r2SCAN+rVV10 gives K5HCl4 in R-3m an electron effective mass in the ab plane of 0.49 m0 and a conduction-band effective mass along c of 0.47 m0.
DFT-HSE06 predicts that a pair made of a hydrogen interstitial defect and tin substituting for indium (H_i–Sn_In) in CuAu-type InGaAs2 (an ordered alloy) has a metastable (0/+1) donor level above the valence band of 0.10 eV and a metastable (0/+1) donor level below the conduction band of 0.53 eV.
r2SCAN+rVV10 with HSE06 band edges gives the ML TiS3/NbC(100) interface (remark: the sheet didn't stay whole; this method failed a lab check: a barrier's change between two contacts, against spectra) an n-type SBH of 0.107 eV and a p-type SBH of 1.01 eV.
DFT-r2SCAN predicts that monoclinic NiCr11S16 in C2/m, No. 12 has an EFG tensor eigenvalue V_zz for Ni of -1.28 ×10²¹ V/m², a η_Q(Ni) of 0.90, a Ni quadrupolar coupling constant C_Q (absolute value) of 5.03 MHz and a highest NQR transition frequency for Ni of 2.83 MHz.
Boltzmann equation in r2SCAN+U predicts that spinel nickel germanate has a proportion of κ_lat due to intermode phonon tunnelling at 300 K (Boltzmann transport, r²SCAN+U) of 1.48 % and a r2SCAN+U BTE mode-averaged phonon linewidth normalized by frequency at 300 K of 0.93 %.
DFT-r2SCAN predicts that alpha-Ga2O3 in R-3c has a DOS effective mass m_d* of the conduction band of 0.25 m0, a N_c at 300 K of 3.2e+18 cm⁻³, a ΔE to next CB of 3.86 eV, an effective mass (holes) of 1.9 m0, a valence-band density-of-states effective mass of 6.9 m0 and a valence-band effective DOS at 300 K of 4.5e+20 cm⁻³.
dielectric-dependent PBE0 gives amorphous Al0.8Si0.2N1.07 deposited on ML WSe2 (remark: a learned potential made the glass; this method failed its lab check) a calculated dielectric film band gap (E_g) of 4.183 eV.
DFT-r2SCAN gives the (010) surface of Si4C3Ge in Pmn21 (11.5 Å film) a density of electronic states g(E) within roughly 0.2 eV on either side of the Fermi level of 0.223 states/eV per atom.
SevenNet-0 (machine-learned potential) predicts that monoclinic InAl2NAs2 in Cm, No. 8 (on the lattice of InAl2NSb2) has a min. optical phonon freq. at Γ (imag. as negative) of 35.75 cm-1.
DFT-r2SCAN gives tetragonal CaCuAl3 in I4mm, No. 107 a ⟨ε_2^inter⟩ (800–2500 nm) of 22.
DFT-r2SCAN gives orthorhombic Ti2VC3 in Immm, No. 71 a bulk modulus K of 282 GPa.
DFT-r2SCAN predicts that tetragonal FePd3Cu2 in P4/mmm, No. 123 has an average Fe Bader charge of 0.78 e, an average Pd Bader charge of -0.40 e and an average Cu Bader charge of 0.21 e.
DFT-PBEsol gives tetragonal NbNiGe in P4/nmm, No. 129 a density of electronic states g(E) within roughly 0.2 eV on either side of the Fermi level of 0.834 states/eV per atom, a shear modulus (VRH average) of 83.95 GPa, a Young's modulus E in the Hill approximation of 221.6 GPa, an elastic stiffness constant C11 of 278.0 GPa, an elastic stiffness constant C12 of 168.9 GPa and an elastic stiffness constant C13 of 158.1 GPa.
DFT-r2SCAN gives orthorhombic Sc2Pt4AlSi in Amm2, No. 38 (remark: metallic, and in good metals electrons carry most of the heat) a bulk modulus divided by modulus of rigidity of 2.60, a P-wave velocity V_P of 4.73 km s⁻¹, a sound velocity v_T (shear mode) of 2.38 km s⁻¹, a mean sound speed of 2.67 km s⁻¹, a θ_D of 315 K and a theoretical minimum κ_L of 0.83 W/mK.
DFT-r2SCAN gives monoclinic AgHgPS4 in Pc, No. 7 an average Ag Bader charge of 0.46 e, an average Hg Bader charge of 0.60 e, an average P Bader charge of 1.48 e and an average S Bader charge of -0.64 e.
DFT-HSE06 gives tetragonal rubidium tetrafluoroferrate(III) (RbFeF4) in P4/mmm, No. 123 a calculated E_gap of 4.92 eV.
HSE06 + SOC gives holes in Ga4SnO8 in C2/m a largest ratio of power factor to scattering time at 300 K of 11 ×10¹⁰ W/(m K² s), a largest ratio of power factor to scattering time at 600 K of 16 ×10¹⁰ W/(m K² s) and a largest ratio of power factor to scattering time at 900 K of 19 ×10¹⁰ W/(m K² s).
DFT-r2SCAN predicts that monoclinic Sr3Cu2Ga4 in C2/m, No. 12 has a free-carrier plasma frequency of 3.85 eV, an rms band velocity at the Fermi level of 5.76 ×10⁵ m/s, a ρ_0 × λ of 21.3 ×10⁻¹⁶ Ω m², a smallest intraband plasma frequency of 1.98 eV, a largest intraband plasma frequency of 4.81 eV and a figure of merit ρλ along the optimal transport axis of 14.2 ×10⁻¹⁶ Ω m².
DFT-r2SCAN gives monoclinic Na2Au2SeS5 in C2, No. 5 an electron band mass of 0.53 m0.
DFT-HSE06 gives rhombohedral C12H30IN6NaO6 in R-3, No. 148 a calculated E_gap of 4.96 eV.
DFT-HSE06 predicts that a pair made of a substitutional nitrogen dopant and a substitutional gallium dopant (N_Si–Ga_Si) in silicon (Si) has an E_bind ((Ga_Si-N_Si)^{0} formed from Ga_Si^{-1} + N_Si^{+1}, positive means attraction) of 1.28 eV.
DFT-r2SCAN predicts that tetragonal Ca2Au4AlSi3 in P-4m2, No. 115 has an EFG tensor eigenvalue V_zz for Ca of 1.06 ×10²¹ V/m², a η_Q(Ca) of 0.66, a Ca quadrupolar coupling constant C_Q (absolute value) of 1.05 MHz, a highest NQR transition frequency for Ca of 0.214 MHz, an EFG tensor eigenvalue V_zz for Al of -1.74 ×10²¹ V/m² and a η_Q(Al) of 0.00.
DFT-r2SCAN predicts that monoclinic Y5Zr in Cm, No. 8 has a modulus of elasticity in shear of 29.6 GPa, an elastic modulus (E) of 73.2 GPa, a Poisson's ratio σ of 0.24, a ρ of 4.71 g cm⁻³, a bulk modulus (K) of 46.0 GPa and a universal anisotropy of 0.06.
DFT-PBEsol gives trigonal Ba2ZnO3 in P-3m1, No. 164 an average volume per atom of 16.4 Å^3/atom. In experiments on Ba2ZnO3 (C2/c), the volume is 17.36 Å³/atom (diffraction).
DFT-r2SCAN gives orthorhombic Rb2Np2O7 in Imma, No. 74 a DOS effective mass m_d* of the conduction band of 2.3 m0, a N_c at 300 K of 8.8e+19 cm⁻³, a CB1–CB2 separation within the CBM spin channel of 0.01 eV, an energy separation to the opposite-spin conduction band minimum of 0.08 eV, a valence-band density-of-states effective mass of 26 m0 and a valence-band effective DOS at 300 K of 3.3e+21 cm⁻³.
HSE06 + SOC gives tetragonal Al2SbAs in P-4m2, No. 115 a relaxation-time-normalized electrical conductivity of the undoped crystal at 600 K of 3.5e-05 ×10¹⁸ per Ω m s and a relaxation-time-normalized electrical conductivity of the undoped crystal at 900 K of 0.0030 ×10¹⁸ per Ω m s.
DFT-r2SCAN gives Zr3Au/ZnO(000-1) an interface energy of -4.19 J/m^2.
r2SCAN+rVV10 predicts that monoclinic Ir(SO4)2 in C2/m, No. 12 has a highest spin moment in any atom-centred sphere of 0.44 μB.
DFT-r2SCAN gives CaLa3Au2 in Pmc21 an average volume per atom of 30.3 Å^3/atom.
DFT-r2SCAN predicts that orthorhombic La2Pd3Si in Fmmm, No. 69 has a L* value of 74, an a* of 7, a CIELAB b* (+ yellow, − blue) of 0.00 and a chroma (C*_ab) of 7.
WC predicts that tetragonal Mo3Rh2Cu3 in P-4m2, No. 115 has a density of electronic states g(E) within roughly 0.2 eV on either side of the Fermi level of 0.795 states/eV per atom.
DFT-r2SCAN predicts that Li5Si2B12 in P-1 has a bulk modulus K of 102 GPa.